First-principles data

Q: What does r2SCAN give for the La-Ni-Zn compound La$_{3}$Ni$_{6}$Zn$_{2}$ (No. 229)?
A: The quadrupole coupling size (Ni) is 17.4 MHz, the highest NQR line (Ni) is 9.52 MHz, the field gradient Vzz (Zn) is 9.42 ×10²¹ V/m², the field gradient's asymmetry (Zn) is 0.00, the quadrupole coupling size (Zn) is 27.8 MHz and the highest NQR line (Zn) is 8.34 MHz.

Task: estimate the r²SCAN+U result for a (010) slab of Co5 Cu1 K1 Li8 O20 Si5 (No. 9).
Answer: adsorption energy of CO on a metal or metalloid ion -2.30 eV

Q: What does r2SCAN give for lanthanum platinum silicide (La$_{2}$PtSi$_{2}$) (No. 12)?
A: The colour CIELAB (L*) is 73, the colour CIELAB (a*) is 2, the colour CIELAB (b*) is 4 and the colour CIELAB (C*) is 4.

Q: What does PET-OMAD-S (machine-learned potential) give for Al1 Se1 Te3 Tl1 Zn1 (No. 1)?
A: The lowest optical phonon at the zone centre (negative if imaginary) is 49.67 cm⁻¹.

Q: What does r2SCAN give for 6H-ZnSe?
A: The mean Bader basin volume (Zn) is 14.6 Å³ and the mean Bader basin volume (Se) is 30.8 Å³.

Task: estimate the r2SCAN result for titanium vanadium aluminum carbide (Ti$_{2}$V$_{4}$Al$_{3}$C$_{3}$) (No. 15).
Answer: states at the Fermi level per eV per atom of its element (Ti 3d) 0.51, states at the Fermi level per eV per atom of its element (V 3d) 0.84, states at the Fermi level per eV per atom of its element (Al 3p) 0.12 and states at the Fermi level per eV per atom of its element (C 2p) 0.047

Task: estimate the r2SCAN result for a (100) slab of calcium phosphide (CaP$_{3}$) (No. 2) (P termination above P and, on the other side, Ca termination above P).
Answer: mean surface energy 0.73 J/m² and mean tensile surface stress averaged over directions 1.0 N/m

Q: What does r2SCAN give for dysprosium platinum germanide (DyPtGe) (No. 62)?
A: The states at the Fermi level is 0.40 per eV per atom.

Q: What does PBEsol give for La2Co2Ga (R-3m) (on the lattice of La2Co2Si)?
A: The density of states within about 0.2 eV of the Fermi level is 1.126 states/eV per atom.

Task: estimate the r²SCAN with HSE06 band edges result for indium at the cadmium position (In$_{\mathrm{Cd}}$) in cadmium zinc sulfide (Cd$_{3}$ZnS$_{4}$) (No. 215) (at the allowed chemical potentials that minimize its formation energy).
Answer: formation energy with Fermi level at valence band top (charge +1) -1.71 eV and formation energy with Fermi level at valence band top (charge 0) 0.59 eV

Q: What does r²SCAN with HSE06 band edges give for lithium at the calcium position (Li$_{\mathrm{Ca}}$) in Ca4 N4 Si1 (No. 14) (4e site at (0.35, 0.65, 0.23), most favorable growth conditions for the defect)?
A: The formation energy with Fermi level at valence band top (charge +1) is 2.19 eV, the formation energy with Fermi level at valence band top (charge 0) is 1.88 eV and the formation energy with Fermi level at valence band top (charge -1) is 2.59 eV.

Task: estimate the r²SCAN+rVV10 result for a (100) slab of Sc-Co-Pd-In compound ScCoPdIn (No. 129).
Answer: work function 4.22 eV

Task: estimate the HSE06, corrected for spin-orbit coupling result for monazite-type PbCrO$_{4}$.
Answer: calculated least direct gap 3.09 eV
Measurements on it find a band gap of 2.3 eV (monazite, monoclinic P21/n, optical absorption).

Q: What does LDA give for NiAs-type ScTe (-1.5% [11-20] uniaxial strain)?
A: The density of states within about 0.2 eV of the Fermi level is 0.781 states/eV per atom, the mean Fermi velocity is 3.228 10⁵ m/s, the energy relative to the unstrained cell is 1.397 meV/atom and the uniaxial stress, positive in tension is -1.180 GPa.

Task: estimate the r2SCAN result for yttrium plutonium sulfide (YPuS$_{3}$) (No. 62).
Answer: magnetisation 0.52 T

Q: What does MVS give for iridium cobalt ruthenium silicide (IrCo$_{2}$RuSi$_{4}$) (No. 47) (under an applied pressure of 5 GPa)?
A: The density of states within about 0.2 eV of the Fermi level is 0.466 states/eV per atom.

Task: estimate the r2SCAN result for V5GaAl2 (I4/mmm).
Answer: density 5.62 g/cm³

Task: estimate the r2SCAN result for iron germanide (Fe$_{7}$Ge$_{3}$) (No. 12).
Answer: elastic constant (C46) -3.6 GPa

Q: What does r²SCAN+rVV10 give for a (001) slab of Ag2 Ga1 Sb1 Te4 (No. 42) (a half layer of Ag termination above 2 Te)?
A: The work function is 4.48 eV.

Task: estimate the r²SCAN and r²SCAN+rVV10 result for Ag2 Cd1 Se2 Si1 Te2 (No. 42).
Answer: electronic permittivity 8.33, ionic permittivity 2.95, refractive index 2.89, birefringence 0.103, reflectance below the gap 0.236 and electronic polarisability 38.0 Å³ per formula unit

Q: What does r²SCAN+rVV10 give for TlAgBeBr₄ (P2₁/m, monoclinic)?
A: The mean Bader charge (Tl) is 0.73 e, the mean Bader charge (Ag) is 0.54 e, the mean Bader charge (Be) is 1.69 e and the mean Bader charge (Br) is -0.74 e.

Task: estimate the r²SCAN+rVV10 result for cesium mercury antimonide (Cs$_{4}$HgSb$_{2}$) (No. 166).
Answer: bulk modulus 12 GPa

Q: What does optB86b-vdW give for Ge6 Pb1 Si1 (No. 82)?
A: The volume is 25.3 Å³ per atom.

Q: What does r2SCAN give for As1 Ca1 Co2 P1 (No. 107)?
A: The resistivity times mean free path along worst axis is 14.9 ×10⁻¹⁶ Ω m² and the spin polarisation of current is 33 %.

Q: What does HSE06 give for C$_{16}$H$_{14}$CdN$_{2}$O$_{6}$ (No. 15)?
A: The calculated band gap is 3.69 eV.

Q: What does r²SCAN+rVV10 give for Sb1 Sc1 Te3 (No. 62) (at a temperature of 300 K)?
A: The lattice thermal conductivity is 1.1 W/(m K), the isotopically pure lattice thermal conductivity is 1.1 W/(m K), the lattice thermal conductivity in 100 nm grains is 0.84 W/(m K), the lattice thermal diffusivity is 0.89 mm²/s, the isochoric heat capacity is 1.24 MJ/(m³ K) and the heat capacity weighted anharmonic linewidth percent of frequency is 2.1.

Task: estimate the Boltzmann equation in the hybrid HSE06 result for B1 Nb1 O4 (No. 141) (temperature: 300).
Answer: mean lattice thermal conductivity at 300 K by the Boltzmann equation in HSE06 40.56 W/(m K), lattice thermal conductivity in its worst direction at 300 K by the Boltzmann equation in HSE06 36.03 W/(m K), ratio of the best direction's lattice thermal conductivity to the worst's at 300 K by the Boltzmann equation in HSE06 1.38, mean width of the phonons, as a share of their frequency, at 300 K by the Boltzmann equation in HSE06 0.62 % and share of the lattice thermal conductivity that is tunnelling between modes at 300 K by the Boltzmann equation in HSE06 1.27 %

Q: What does r²SCAN+rVV10 give for a (110) slab of In2 S2 Se1 (No. 109) (In termination above a half layer of S and Se)?
A: The calculated gap at face is 2.11 eV.

Q: What does r2SCAN give for the Mn-Pt-Cu-Zn compound MnPtCuZn (No. 216)?
A: The colour CIELAB (L*) is 78, the colour CIELAB (a*) is 6, the colour CIELAB (b*) is -2 and the colour CIELAB (C*) is 6.

Task: estimate the r2SCAN result for Cd1 Cu2 Ge1 S3 Te1 (No. 8) (remark: signs depend on the cell's orientation).
Answer: piezoelectric stress coefficient (e11) 0.01 C/m², piezoelectric stress coefficient (e12) -0.02 C/m², piezoelectric stress coefficient (e13) -0.07 C/m², piezoelectric stress coefficient (e15) 0.20 C/m², piezoelectric stress coefficient (e24) -0.13 C/m² and piezoelectric stress coefficient (e26) -0.03 C/m²

Q: What does HSE06 give for sodium zinc manganese oxide (Na$_{4}$ZnMnO$_{6}$) (No. 5)?
A: The sizes of the largest moments within atomic spheres (Mn) is 2.58 μB, the sizes of the largest moments within atomic spheres (O) is 0.41 μB and the sizes of the largest moments within atomic spheres (Zn) is 0.15 μB.

Task: estimate the r2SCAN result for Y3Mg3PdCuAl (P-6).
Answer: colour CIELAB (L*) 84, colour CIELAB (a*) -3, colour CIELAB (b*) 6 and colour CIELAB (C*) 7